DFT results

DFT-r2SCAN gives Al2CuPt in #225 a mean atomic volume of 13.7 Å3/atom.

DFT-r2SCAN predicts that CeMgS3 in #11 has a mean atomic volume of 21.3 Å3/atom.

Stillinger-Weber (force field) gives ordered ZnS0.5Se0.5 in #160 a mean atomic volume of 21.4 Å3/atom.

r2SCAN+rVV10 predicts that C10H12N2 in Cc has a mean atomic volume of 8.5 Å3/atom. Experimentally, C10H12N2 (Cc) has a volume of 8.86 Å³/atom (100 K, diffraction).